Computed values

Li2GeS3 (#12)
functional: r²SCAN
volume: 17 A^3/atom

RuVO4 (#109)
functional: r2SCAN+U
volume: 10 A^3/atom

Nb2Si (P-3m1)
functional: BLYP
volume: 19 A^3/atom

Ta2OsIrSb2 (I-42d)
functional: GGA-PBE
volume: 20 A^3/atom

Heusler Ru2ZrSn
functional: r²SCAN
volume: 17 A^3/atom

layered hexagonal MgMoN2, (0001)-plane biaxial strain: -2%
functional: GGA-PBE
volume: 10 A^3/atom
measured: unstrained MgMoN2 (P63/mmc): volume 9.68 Å³/atom (298 K, diffraction)

3R-CaSi2 (#166), under an applied pressure of 4 GPa
functional: r²SCAN
volume: 21 A^3/atom
measured: CaSi2 (P-3m1) at ambient pressure: volume 22.25 Å³/atom (diffraction)

Sr2N (R-3m)
functional: GGA-PBEsol
volume: 29 A^3/atom

NaCl-type YSb
functional: PET-OMAD-S (machine-learned potential)
volume: 29 A^3/atom
measured: volume 29.28 Å³/atom (diffraction)

B2 Mo0.5W0.5 (#221)
functional: GGA-PBE
volume: 16 A^3/atom

NaHfFeH6 (#216)
functional: r²SCAN
volume: 7 A^3/atom

Li2Ge2Te3 (#166)
functional: r2SCAN+rVV10
volume: 25 A^3/atom

Er2CuP2 (#194)
functional: r²SCAN
volume: 19 A^3/atom

Co2TiO4 (#65)
functional: r2SCAN+U+rVV10
volume: 11 A^3/atom

BaPd2Al2 (#139)
functional: r²SCAN
volume: 23 A^3/atom

Eu2VI6 (#148)
functional: GGA-PBE
volume: 46 A^3/atom

ordered Mg0.5Zn0.5S (#115)
functional: PET-MAD-S 1.6 (machine-learned potential)
volume: 21 A^3/atom

AlTiCN (P3m1)
functional: GGA-PBEsol
volume: 11 A^3/atom

ZrH (#84)
functional: r²SCAN
volume: 12 A^3/atom
measured: ZrH (P42/mmc): volume 13.01 Å³/atom (diffraction)

CsSnSb (#186)
functional: r2SCAN+rVV10
volume: 41 A^3/atom

marcasite-type FeSe2 (Pnnm)
functional: PET-MAD-S 1.6 (machine-learned potential)
volume: 17 A^3/atom
measured: volume 16.52 Å³/atom (198 K, diffraction)

Ag4AlO2 (#166)
functional: r²SCAN
volume: 14 A^3/atom

NaAgTe6 (#221)
functional: r2SCAN+rVV10
volume: 29 A^3/atom

RbCuF4 (#123)
functional: r²SCAN
volume: 15 A^3/atom

rock-salt AgBr (#225), under an applied pressure of 8 GPa
functional: GFN1-xTB (tight binding)
volume: 22 A^3/atom
measured: AgBr (Fm-3m) at ambient pressure: volume 24.04 Å³/atom (diffraction)

B2NAs (P-4m2), -1.5% uniaxial strain along [110]
functional: r²SCAN
volume: 9 A^3/atom

ScIn7 (#123)
functional: r²SCAN
volume: 25 A^3/atom

body-centered cubic K, -2% axial strain in the [110] direction
functional: DFT-LDA
volume: 58 A^3/atom
measured: unstrained K (Im-3m): volume 72.23 Å³/atom (78 K, diffraction)

TiTaNb2 (#225)
functional: PET-MAD-S 1.6 (machine-learned potential)
volume: 18 A^3/atom

Rh2AlZn (P4/mmm)
functional: PET-OMAD-S (machine-learned potential)
volume: 13 A^3/atom

defect chalcopyrite HgGa2S4
functional: GGA-PBEsol
volume: 22 A^3/atom
measured: volume 22.21 Å³/atom (diffraction)

EuCd2P2 (#164)
functional: r²SCAN
volume: 23 A^3/atom